Calculated properties

Ra₂ScO₃F (I4mm, tetragonal), at 600 K by r2SCAN => lattice thermal conductivity (a) 2.6 W/(m K), lattice thermal conductivity (b) 2.6 W/(m K), lattice thermal conductivity (c) 1.4 W/(m K)
CaAl2Si2-type BaCd2As2 (P-3m1), at 300 K by r2SCAN+rVV10 => lattice thermal conductivity (a) 4.1 W/(m K), lattice thermal conductivity (b) 4.1 W/(m K), lattice thermal conductivity (c) 2.9 W/(m K) [experimental value: thermal conductivity = 2.83 W/(m K) (polycrystal, 295 K, laser flash), thermal conductivity = 2.8 W/(m K) (polycrystal, 300 K, less the electrons' part)]
MgHfO3 (R-3), at 600 K by r2SCAN => lattice thermal conductivity (a) 4.3 W/(m K), lattice thermal conductivity (b) 4.3 W/(m K), lattice thermal conductivity (c) 4.2 W/(m K)
Zn3Ga2Cr12S24 (I-4m2), at 600 K by r2SCAN => lattice thermal conductivity 7.5 W/(m K), isotopically pure lattice thermal conductivity 7.6 W/(m K), lattice thermal conductivity in 100 nm grains 3.9 W/(m K), lattice thermal diffusivity 3.4 mm²/s, isochoric heat capacity 2.20 MJ/(m³ K), heat capacity weighted anharmonic linewidth percent of frequency 1.3
Ba₃NiSn₂O₉ (P3̄m1, trigonal), at 300 K by r2SCAN+U => lattice thermal conductivity 3.6 W/(m K), isotopically pure lattice thermal conductivity 3.6 W/(m K), lattice thermal conductivity in 100 nm grains 2.8 W/(m K), lattice thermal diffusivity 1.4 mm²/s, isochoric heat capacity 2.62 MJ/(m³ K), heat capacity weighted anharmonic linewidth percent of frequency 3.1
Ga₂Al₂Sb₂O₉ (Pbam, orthorhombic), at 300 K by r2SCAN => lattice thermal conductivity 5.0 W/(m K), isotopically pure lattice thermal conductivity 5.0 W/(m K), lattice thermal conductivity in 100 nm grains 3.2 W/(m K), lattice thermal diffusivity 2.0 mm²/s, isochoric heat capacity 2.48 MJ/(m³ K)
LaGaTe₂ (P2₁/m, monoclinic), at 300 K by r2SCAN+rVV10 => lattice thermal conductivity (a) 1.1 W/(m K), lattice thermal conductivity (b) 1.0 W/(m K), lattice thermal conductivity (c) 1.1 W/(m K)
CaCo(CO₃)₂ (R3̄, rhombohedral), at 600 K by r2SCAN+U => lattice thermal conductivity 2.9 W/(m K), isotopically pure lattice thermal conductivity 2.9 W/(m K), lattice thermal conductivity in 100 nm grains 2.5 W/(m K), lattice thermal diffusivity 0.90 mm²/s, isochoric heat capacity 3.19 MJ/(m³ K), heat capacity weighted anharmonic linewidth percent of frequency 4.3
antiferroelectric orthorhombic PbHfO₃, at 300 K by r2SCAN => lattice thermal conductivity 1.2 W/(m K), isotopically pure lattice thermal conductivity 1.2 W/(m K), lattice thermal conductivity in 100 nm grains 1.1 W/(m K), lattice thermal diffusivity 0.48 mm²/s, isochoric heat capacity 2.47 MJ/(m³ K), heat capacity weighted anharmonic linewidth percent of frequency 7.8
CaZrV₂O₈ (I4̄m2, tetragonal), at 300 K by r2SCAN => lattice thermal conductivity (a) 5.2 W/(m K), lattice thermal conductivity (b) 5.2 W/(m K), lattice thermal conductivity (c) 6.9 W/(m K)
CsGdZnSe3 (Cmcm), at 600 K by r2SCAN+rVV10 => lattice thermal conductivity (a) 1.1 W/(m K), lattice thermal conductivity (b) 0.36 W/(m K), lattice thermal conductivity (c) 0.68 W/(m K)
BaW₂TeO₉ (P2₁, monoclinic), at 300 K by r2SCAN => lattice thermal conductivity 1.2 W/(m K), isotopically pure lattice thermal conductivity 1.2 W/(m K), lattice thermal conductivity in 100 nm grains 1.1 W/(m K), lattice thermal diffusivity 0.54 mm²/s, isochoric heat capacity 2.21 MJ/(m³ K), heat capacity weighted anharmonic linewidth percent of frequency 3.0
Y₂GeTe₄ (C2/m, monoclinic), at 300 K by r2SCAN+rVV10 => lattice thermal conductivity (a) 0.77 W/(m K), lattice thermal conductivity (b) 0.99 W/(m K), lattice thermal conductivity (c) 0.78 W/(m K)
Eu3GaO6 (Cmc21), at 600 K by r2SCAN => lattice thermal conductivity 2.8 W/(m K), isotopically pure lattice thermal conductivity 2.8 W/(m K), lattice thermal conductivity in 100 nm grains 2.1 W/(m K), lattice thermal diffusivity 1.0 mm²/s, isochoric heat capacity 2.78 MJ/(m³ K), heat capacity weighted anharmonic linewidth percent of frequency 4.1
löllingite-type RuAs₂, at 600 K by r2SCAN => lattice thermal conductivity (a) 16 W/(m K), lattice thermal conductivity (b) 16 W/(m K), lattice thermal conductivity (c) 18 W/(m K)
AgCuCdSiTe₄ (I4̄, tetragonal), at 300 K by r2SCAN+rVV10 => lattice thermal conductivity 1.9 W/(m K), isotopically pure lattice thermal conductivity 1.9 W/(m K), lattice thermal conductivity in 100 nm grains 1.1 W/(m K), lattice thermal diffusivity 1.4 mm²/s, isochoric heat capacity 1.36 MJ/(m³ K), heat capacity weighted anharmonic linewidth percent of frequency 3.0
MgV(CO₃)₂ (R3̄, rhombohedral), at 300 K by r2SCAN+U => lattice thermal conductivity 18 W/(m K), isotopically pure lattice thermal conductivity 18 W/(m K), lattice thermal conductivity in 100 nm grains 13 W/(m K), lattice thermal diffusivity 6.7 mm²/s, isochoric heat capacity 2.61 MJ/(m³ K), heat capacity weighted anharmonic linewidth percent of frequency 0.84
CuNb₃O₈ (P2₁/c, monoclinic), at 300 K by r2SCAN => lattice thermal conductivity (a) 1.9 W/(m K), lattice thermal conductivity (b) 2.5 W/(m K), lattice thermal conductivity (c) 1.7 W/(m K)
YFeO4 (I41/amd), at 600 K by r2SCAN+U => lattice thermal conductivity (a) 3.3 W/(m K), lattice thermal conductivity (b) 3.3 W/(m K), lattice thermal conductivity (c) 5.1 W/(m K)
RbSm2CuS4 (Cmcm), at 300 K by r2SCAN => lattice thermal conductivity 2.7 W/(m K), isotopically pure lattice thermal conductivity 2.7 W/(m K), lattice thermal conductivity in 100 nm grains 1.9 W/(m K), lattice thermal diffusivity 1.7 mm²/s, isochoric heat capacity 1.59 MJ/(m³ K), heat capacity weighted anharmonic linewidth percent of frequency 2.1
Li₂SrGeS₄ (I4̄2m, tetragonal), at 600 K by r2SCAN => lattice thermal conductivity 1.7 W/(m K), isotopically pure lattice thermal conductivity 1.7 W/(m K), lattice thermal conductivity in 100 nm grains 1.4 W/(m K), lattice thermal diffusivity 0.87 mm²/s, isochoric heat capacity 1.91 MJ/(m³ K), heat capacity weighted anharmonic linewidth percent of frequency 5.5
Sr₂LaNbN₄ (Pmn2₁, orthorhombic), at 300 K by r2SCAN => lattice thermal conductivity (a) 7.1 W/(m K), lattice thermal conductivity (b) 4.8 W/(m K), lattice thermal conductivity (c) 9.0 W/(m K)
MnRhTeO6 (P-31c), at 600 K by r2SCAN+U (remark: metallic, and in good metals electrons carry most of the heat; the lattice part leaves out scattering by electrons, so may be too high) => lattice thermal conductivity (a) 5.9 W/(m K), lattice thermal conductivity (b) 5.9 W/(m K), lattice thermal conductivity (c) 2.7 W/(m K)
orthorhombic Sr₂Ge, at 300 K by r2SCAN => lattice thermal conductivity 1.2 W/(m K), isotopically pure lattice thermal conductivity 1.2 W/(m K), lattice thermal conductivity in 100 nm grains 1.0 W/(m K), lattice thermal diffusivity 1.0 mm²/s, isochoric heat capacity 1.20 MJ/(m³ K), heat capacity weighted anharmonic linewidth percent of frequency 2.6